First-principles data

Compound & Space group & Case & Method & Remark & Result & experiment \\
\hline
Sc₂S₂Se & Immm, No. 71 & - & HSE & without LO-TO splitting & top zone-centre optical mode 330 cm⁻¹ & - \\
CdI2-type titanium(IV) telluride & - & - & rev-vdW-DF2 & - & V/N 26.5 Å³ per atom & volume = 26.76 Å³/atom (diffraction) \\
Y₂ScSn₂ & P4/mbm, No. 127 & - & r²SCAN & - & C11 137 GPa; C12 37.2 GPa; C13 43.7 GPa; C33 118 GPa; C44 59.4 GPa; C66 31.4 GPa & - \\
Y₃NiRu & Pmmn, No. 59 & - & r²SCAN & - & Vzz(Ni) -2.89 ×10²¹ V/m²; EFG asymmetry parameter η at the Ni site 0.36; magnitude of the Ni quadrupole coupling constant 11.3 MHz; highest-frequency Ni NQR line 5.79 MHz; Vzz(Ru) 6.21 ×10²¹ V/m²; EFG asymmetry parameter η at the Ru site 0.47 & - \\
MgIn2O4 & P4122 & (210) surface, ending in half a plane of Mg2O4 over MgIn3O4 & r²SCAN & - & outward relaxation of surface Mg atoms relative to the slab center -0.30 Å & - \\
W2MoSe6 & P-6m2 & F on Se's site, site 2g at 0 0 0.08 & HSE & - & (0/1+) donor level above the valence band 0.54 eV; (0/1+) donor level below the conduction band 0.99 eV; (1−/0) acceptor level above the valence band 1.53 eV; (1−/0) acceptor level below the conduction band 0.01 eV & - \\
RuGe₄P₄ & P1, No. 1 & - & r²SCAN & - & m*h (13° off [11̄1]) 0.70 m_e; hole effective mass mh* at 27° from the (100) normal 1.7 m_e; m*h (15° off [011]) 1.9 m_e & - \\
SrNiF₄ & Cmc2₁, No. 36 & - & r2SCAN+U & - & bulk modulus 77 GPa & - \\